Sr2CrSbO6 (space group #14) / r2SCAN+U / hole effective mass mh* at 4° from the (001) normal: 2.4 m₀ / hole eff. mass (4° from a): 4.7 m₀ / hole effective mass along [010]: 4.7 m₀
Al7BN8 (space group #8), B_Al, on the 2a site, fractional coordinates 0.52, 0, 0.0 / HSE06 hybrid DFT / emission linewidth at 300 K for electron capture by the +1 charge state: 0.75 eV
Zr7C3N4 (space group #12), V_Zr^× (site 1 of 4), calculated in a cell of 42 atoms / OFR2 / density of states N(E) averaged over approximately EF ± 0.4 eV: 0.243 states/eV per atom
Ba2MoO3F4 (space group #9) / r2SCAN meta-GGA / maximum phonon frequency: 954 cm⁻¹ / highest zone-centre LO frequency: 952 cm⁻¹ / average phonon frequency: 278 cm⁻¹ / first-moment Debye temperature: 533 K / largest gap in the vibrational density of states (VDOS): 131 cm⁻¹ / ZPE: 51.7 meV per atom
I-42d CuInS2(110) on P21/m HfSe3(001) / r2SCAN+rVV10 / W_sep: 0.394 J/m2 / shortest film–substrate distance: 2.86 Å / interfacial dipole shift: -0.108 eV
MgNi4B4 (space group #86) / r2SCAN meta-GGA / ε2^inter(3 eV): 9.6 / ε2^inter(5 eV): 7.7
C20H28Cl2CoN8O12 (space group #2) / r2SCAN+rVV10 / energy above the convex hull: 480 meV per atom / cohesive energy per atom: 4.41 eV per atom / density: 1.71 g/cc
MgTiIrAl (space group F-43m), (100) surface, ending in half a plane of TiAl over MgIr / r2SCAN meta-GGA / mean in-plane tensile surface stress: 3.4 N/m
ZnPtF6 (space group R-3), (01-12) surface, ending in half a plane of F over 2 F and ZnPt / r2SCAN meta-GGA / displacement of surface fluorine atoms away from the middle of the slab: 0.06 Å
MoRu4Al3 (space group #123) / SevenNet-0 (machine-learned potential) / volume: 13.9 Å3/atom
MnB2 (space group #71) / r2SCAN meta-GGA / 3d-projected electron count per Mn site in the occupied bands: 5.9 / normalized first moment of the occupied Mn 3d projected density of states about EF: -2.66 eV / 2p-projected electron count per B site in the occupied bands: 2.5 / normalized first moment of the occupied B 2p projected density of states about EF: -5.80 eV
Sc4CoSe (space group #62) / r2SCAN meta-GGA / plasma energy: 1.60 eV / rms band velocity at the Fermi level: 1.65 ×10⁵ m/s / product of resistivity and mean free path: 35.5 ×10⁻¹⁶ Ω m² / lowest Drude plasma frequency: 0.80 eV / Drude plasma energy (maximum over directions): 2.46 eV / ρ0λ along the best axis: 16.0 ×10⁻¹⁶ Ω m²
La6Sb5P (space group #12) / r2SCAN+rVV10 (remark: metallic, and in good metals electrons carry most of the heat) / K/G: 1.70 / longitudinal wave speed cL: 4.18 km s⁻¹ / shear wave velocity: 2.40 km s⁻¹ / mean acoustic wave velocity: 2.67 km s⁻¹ / T_Debye: 246 K / minimum phonon thermal conductivity: 0.48 W/mK
NdB6 (space group #221) / r2SCAN meta-GGA / polycrystalline shear modulus G: 117 GPa / effective isotropic Young modulus Y: 290 GPa / aggregate Poisson's ratio: 0.234 / elastic modulus C11: 486 GPa / elastic modulus C12: 29.5 GPa / elastic modulus C13: 29.5 GPa; vs experimental value: C11 469 GPa (single crystal, 200 K, ultrasonic), C12 73 GPa (single crystal, 200 K, ultrasonic)
Nb2Rh2InSb (space group #122) / r2SCAN meta-GGA / highest longitudinal-optic (LO) polar mode frequency: 261 cm⁻¹
Mg4Bi2O (space group #139) / HSE06 hybrid DFT / enthalpy of formation: -0.93 eV per atom
SnNbF6 (space group #12) / r2SCAN meta-GGA / enthalpy of formation: -2.87 eV per atom
GdCu3Fe4O12 (space group Im-3) / r2SCAN+U / 5d-projected electron count per Gd site in the occupied bands: 1.1 / DOS-weighted average of E − E_VBM over occupied Gd 5d states: -3.19 eV / 4f-projected electron count per Gd site in the occupied bands: 7.1 / DOS-weighted average of E − E_VBM over occupied Gd 4f states: -3.26 eV / 3d-projected electron count per Cu site in the occupied bands: 9.1 / DOS-weighted average of E − E_VBM over occupied Cu 3d states: -3.93 eV
amorphous Ge48Te52 / r2SCAN with HSE06's shift (remark: a learned potential made the glass) / RI at 1550 nm: 4.724
Sc3SnO (space group #221) / DFT-LDA / density of states N(E) averaged over approximately EF ± 0.4 eV: 0.895 states/eV per atom
cubic double perovskite BaBiO3, conduction-band electrons / r2SCAN + SOC (remark: The undoped crystal's own electrons and holes change the coefficient by 10 μV/K or more up to 10²⁰ per cm³ at 300 K, up to 10²⁰ at 600 K and up to 10²⁰ at 900 K, and the second set's often at heavier doping and lower temperature too. Those values, of which some even have their sign reversed, hang on the overlap, and on giving electrons and holes the same relaxation time. r2SCAN can close a real gap. HSE06 gives these bands a gap of 0.26 eV) / Seebeck coefficient at 900 K and a carrier concentration of 1e+18 cm⁻³: -7 μV/K / Seebeck coefficient at 900 K and a carrier concentration of 1e+19 cm⁻³: -10 μV/K / Seebeck coefficient at 900 K and a carrier concentration of 1e+20 cm⁻³: -35 μV/K / Seebeck coefficient at 900 K and a carrier concentration of 1e+21 cm⁻³: -52 μV/K
Al5N2P2Sb (space group R3m), on the lattice of Ga5N2P2Sb / r2SCAN meta-GGA / theoretical E_gap: 0.00 eV
PdAgGa2 (space group #123) / r2SCAN meta-GGA / density: 9.36 g/cc / energy above the convex hull of competing phases: 126 meV per atom / cohesive energy per atom: 3.38 eV per atom / density of states at the Fermi energy: 0.29 per eV per atom
monoclinic HgCdO2(11-1)/monoclinic La2SiO5(100) interface / r2SCAN+rVV10 / W_sep: 0.77 J/m2 / shortest film–substrate distance: 2.23 Å / interfacial dipole shift: 0.66 eV
Al2O3 (space group #8) / GW (G₀W₀@r2SCAN) / theoretical maximum gap around the Fermi energy: 7.393 eV / theoretical energy separation between the highest filled and lowest empty states: 7.393 eV; vs experimental value: Al2O3 (hR10, R-3c): band gap 8.7 eV (ceramic, >99% purity)
MgGaAlS4 (space group I-4), gap: HSE06 / the Bethe-Salpeter equation (on r2SCAN's bands, from HSE06's gap) / optical gap (first bright exciton, based on the HSE06 fundamental gap): 3.90 eV
Al4GaN5 (space group Immm), -3.6% biaxial strain in the (001) plane / r2SCAN meta-GGA / lowest zone-center optical phonon frequency (negative if imaginary): 180.6 cm⁻¹ / ⟨ε∞⟩: 4.979 / direction-averaged n(0): 2.231
BaCa3Pt (space group #221) / r2SCAN meta-GGA / enthalpy of formation: -0.48 eV per atom
tetragonal Sr2FeReO6 / r2SCAN meta-GGA / magnetic moment: 0.30 μB per atom; vs experimental value: saturation moment per atom 0.27 μB (double perovskite)
delafossite PdCoO2, at 7.5 gigapascals / r2SCAN+rVV10 / density of states N(E) averaged over approximately EF ± 0.2 eV: 0.109 states/eV per atom / polarization-averaged intraband plasma energy: 3.963 eV / Drude plasma frequency for light polarized in the basal plane: 4.851 eV / ρ × λ (directional average): 22.68 10⁻¹⁶ Ω m² / (ρλ)_ab: 15.14 10⁻¹⁶ Ω m² / ρ × λ parallel to the c axis: 6381 10⁻¹⁶ Ω m²; vs experimental value: PdCoO2 (R-3m): plasma energy 4.13 eV (in the basal plane, at 295 K, from the optical conductivity, on a single crystal); PdCoO2 (R-3m) at ambient pressure: plasma energy 4.13 eV (in the basal plane, Drude-Lorentz fit to infrared conductivity)
SbO2F (space group C2/c), at 300 K / r2SCAN meta-GGA / lattice thermal conductivity κL of an individual 100 nm crystallite along the a axis: 11 W/mK / b-axis κph within one 100 nm crystallite: 11 W/mK / lattice thermal conductivity along the c axis within a single 100 nm grain: 15 W/mK
K4B10O15(OH)4 (space group C2/c), Si on B's site, site 8f at 0.04 0.34 0.83, in the growth that favours it most / r2SCAN with HSE06 band edges (remark: further charges may be stable) / formation energy with the Fermi level at midgap: 1.64 eV